First-principles data

compound	space group	system	method	remark	result	experiment
SrV2PdO8	P-3	-	r2SCAN	-	lowest zone-center optical phonon frequency (negative if imaginary) 55.78 cm^-1; average high-frequency dielectric constant 5.382; directionally averaged long-wavelength refractive index 2.320; optical anisotropy Δn (n_e − n_o) -0.242	-
VSn4S3Se7	P3m1	Bi substituting for Sn (site 2 of 4), 1 in 12	HSE06+D3(BJ)	doubtful: the cells may differ in a second way, such as a distortion that only some of them made, so their differences needn't come from the stated change	net spin magnetization integrated over the cell 4.116 μ_B	-
FeNiPt2	Pmmm	-	r2SCAN + SOC	-	orbital magnetic moment of nickel with spins along the b axis 0.054 μ_B	-
SrLaAuSi3	Fmmm	-	r2SCAN	-	Fermi-level density of states g(E_F) in the presence of SOC 0.42 per eV per atom	-
ScFe6In2Sn4	P6/mmm	-	r2SCAN	-	formation energy from the elements -0.08 eV atom⁻¹	-
C8H14CdO12	P-1	-	HSE06	-	theoretical minimum direct band gap 4.58 eV; theoretical energy gap including spin-orbit interaction 4.55 eV	-
Pa2ZnAl3	P63/mmc	-	r2SCAN	-	L* value 81; CIELAB red-green coordinate a* 2; CIELAB b* 2; CIE 1976 a,b chroma 3	-
Cs2NaLuAt6	Fm-3m	-	r2SCAN + SOC	-	VB spin splitting 0.00 meV; spin-splitting coefficient α_VB 0.00 eV Å; spin splitting of the conduction band 0.00 meV; conduction band spin splitting parameter α_c 0.00 eV Å	-
Nb4Te5S3	Cm	-	rVV10	-	electronic density of states near the Fermi level (within about 0.4 eV) 0.610 states/eV per atom; Voigt–Reuss–Hill shear modulus 21.58 GPa; Hill Young's modulus E_H 53.70 GPa; maximum phonon frequency at Γ (simulation cell) 309.4 cm^-1; enthalpy of mixing ΔH_mix from the P-3m1 end members NbTe2 and NbS2 4.403 meV atom⁻¹; Poisson's ratio (Hill) 0.244	-
KCr3Se3	P63/m	at 600 K	r2SCAN	-	median phonon group velocity (heat-carrying modes, minimum-κ direction) 1.1 km/s; median lifetime of heat-carrying phonons along the direction of lowest thermal conductivity 7.9 ps	-
Zn28In	I-43m	-	r2SCAN	-	average atomic basin volume of zinc from Bader analysis 14.7 Å^3; average atomic basin volume of indium from Bader analysis 20.0 Å^3	-
GaF3(10-11) [R-3c]/BaSe(100) [Fm-3m] heterointerface, lattice match 2	-	-	r2SCAN+rVV10 with HSE06 band edges	-	valence band lineup (GaF3 measured from BaSe) -5.79 eV; conduction band lineup (GaF3 measured from BaSe) -0.699 eV	-
NbI4	Cmc21	-	r2SCAN+rVV10	-	closest Nb–I contact distance 2.71 Å	-
Ca4As2O(001) [I4/mmm]/AlSb(110) [F-43m] heterointerface	-	-	r2SCAN+rVV10 with HSE06 band edges	-	valence band lineup (Ca4As2O measured from AlSb) -0.328 eV; conduction band lineup (Ca4As2O measured from AlSb) -0.0226 eV	-
AgZnInSe3	Cm	Ag-site Sr (Sr_Ag), in the growth that favours it most	r2SCAN+rVV10 with HSE06 band edges	-	charge-state +1 formation energy (E_F at the VB maximum) 0.98 eV; charge-state 0 formation energy (E_F at the VB maximum) 1.92 eV	-
Ti2Rh2Cu2InAl	P-4m2	-	r2SCAN	-	number of 3d electrons per titanium atom in filled states 2.8; E_F-referenced center of mass of the occupied Ti 3d partial DOS -2.12 eV; number of 4d electrons per rhodium atom in filled states 8.4; E_F-referenced center of mass of the occupied Rh 4d partial DOS -2.93 eV; number of 3d electrons per copper atom in filled states 9.7; E_F-referenced center of mass of the occupied Cu 3d partial DOS -3.46 eV	-
Sr0.5Pb0.5SnO3/Sr0.5Ca0.5Hf0.25Ti0.75O3 on NdScO3(001)	-	-	a dielectric-dependent hybrid + SOC	-	valence band lineup (Sr0.5Pb0.5SnO3 measured from Sr0.5Ca0.5Hf0.25Ti0.75O3) 0.518 eV; theoretical energy gap of Sr0.5Pb0.5SnO3 3.345 eV; theoretical energy gap of Sr0.5Ca0.5Hf0.25Ti0.75O3 3.839 eV	-
Rb3Mn2F7	I4/mmm	-	r2SCAN+U	-	hole effective mass in the ab plane 28 m0	-
Al5Ga2P6As	R3m	at 1 GPa	HSE06	-	lattice parameter a 3.872 Å; c-axis length 66.39 Å; density 3.093 g cm⁻³; average nearest-neighbor distance ⟨d_NN⟩ 2.363 Å; shortest As nearest-neighbour distance 2.400 Å; largest As–ligand distance in the first coordination shell 2.442 Å	-
barium tellurate	P21/c	-	r2SCAN	-	atomic volume 16.9 Å³/atom	volume 16.71 Å³/atom (295 K, diffraction)
NaZnF3	Pnma	-	r2SCAN	-	closest Zn–F contact distance 2.03 Å; closest Na–F contact distance 2.27 Å	-
CaCu4As2	R-3m	-	r2SCAN	-	closest Cu–As contact distance 2.43 Å; closest Ca–As contact distance 3.00 Å	-
Ba2AuGe	P21/m	-	r2SCAN	-	unscreened Drude plasma frequency ħω_p 2.24 eV; smallest eigenvalue of the unscreened plasma frequency tensor 1.50 eV; first (lowest) plasmon energy 9.47 eV; solar absorptance α_s (opaque) 56 %; fraction of daylight transmitted by a 10-nm-thick film 39 %; bandwidth of hyperbolic dispersion 0.04 eV	-
NaLiZn2F6	C2/c	-	r2SCAN	-	formation energy from the elements -2.71 eV atom⁻¹	-